Simulation summary

| crystal | space group | system | lab value | method | remark | result |
|---|---|---|---|---|---|---|
| NiScF6 | R-3 | at 300 K | - | r2SCAN+U | - | 100 × F_cubic/F_harmonic at classical thermal displacements 20; percentage of the inverse lifetime of heat-carrying phonons due to four-phonon collisions 13; wave-like tunneling share of κL in percent 9 |
| Cl7 Nb3 Se1 | P3m1 | - | - | r2SCAN+rVV10 | - | electron DOS mass mde 5.6 m_e; effective conduction band density of states (300 K) 3.3e+20 per cm³; ΔE to next CB 0.67 eV; hole eff. mass 8.3 m_e; valence band DOS mass 10 m_e; effective DOS Nv (T = 300 K) 8.3e+20 per cm³ |
| Ca2Pd5Zn2In | P4/mbm | - | - | r2SCAN | - | first-neighbor distance r(Pd–Zn) 2.51 angstrom; first-neighbor distance r(Ca–Zn) 2.80 angstrom; first-neighbor distance r(Pd–In) 2.82 angstrom |
| Fe1 Ir1 Si2 Y2 | P-4m2 | - | - | r2SCAN | - | n(Y 4d) per atom summed over filled states 2.1; barycentre of the filled part of the Y 4d band referenced to the Fermi energy -2.24 eV; n(Fe 3d) per atom summed over filled states 7.0; barycentre of the filled part of the Fe 3d band referenced to the Fermi energy -1.56 eV; n(Ir 5d) per atom summed over filled states 8.1; barycentre of the filled part of the Ir 5d band referenced to the Fermi energy -3.67 eV |
| Ag1 Al1 Au2 | P4/mmm | - | - | r2SCAN | - | R at λ = 450 nm 76 %; R at λ = 550 nm 83 %; R at λ = 633 nm 81 %; R at λ = 650 nm 80 % |
| C3 N1 O2 Ti6 | C2/m | - | - | r2SCAN | - | Re(ε) at 633 nm -4.3; absorptive part ε2 of the complex permittivity for 633 nm light 6.3 |
| MgScTi | P3m1 | - | - | optPBE-vdW | - | (ρλ)_ab 18.91 10⁻¹⁶ Ω m²; (ρλ)_c 32.48 10⁻¹⁶ Ω m² |
| GaF3 (01-12) grown on Ta2O5 (111) | - | - | - | r2SCAN+rVV10 | - | interfacial work of separation 1.11 J m⁻²; shortest interatomic distance across the interface 1.83 angstrom; potential step due to the interface dipole 1.76 eV |
| Ca1 F2 Si1 Zr1(01-11) surface | P3m1 | - | - | r2SCAN | may be polar | specific surface energy 0.7 J m⁻² |
| Eu2 Fe1 O7 Sb1 | Imma | - | - | r2SCAN+U | - | computed energy gap 0.1 eV |
| Hg3 Mg1 Se4 | I-42m | conduction-band electrons | - | r2SCAN + spin-orbit coupling | The undoped crystal's own electrons and holes change the coefficient by 10 μV/K or more up to 10¹⁸ per cm³ at 600 K and up to 10¹⁸ at 900 K, and the second set's often at heavier doping and lower temperature too. Those values hang on the gap, and on giving electrons and holes the same relaxation time. r2SCAN usually makes a gap too narrow. HSE06 gives these bands a gap of 0.69 eV | peak τ-scaled power factor σS²/τ at 900 K under the constraint abs(S) ≥ 100 μV K⁻¹ 4.3 ×10¹⁰ W/(m K² s) |
| β-LiIO3 | - | - | LiIO3 (P63): band gap = 4.43 eV (experimental indirect gap at room temperature) | r2SCAN | - | r2SCAN gap without SOC 4.27 eV |